[r2SCAN meta-GGA] tetragonal ZrTiPdAg (#99): energy of formation = -0.3 eV/atom
[GGA-PBEsol] orthorhombic NiSi2 (#58): energy of formation = -0.3 eV/atom; vs measured: NiSi2 (Fm-3m): formation enthalpy -0.303 eV/atom (thermochemical value of Oelsen and Samson-Himmelstjerna)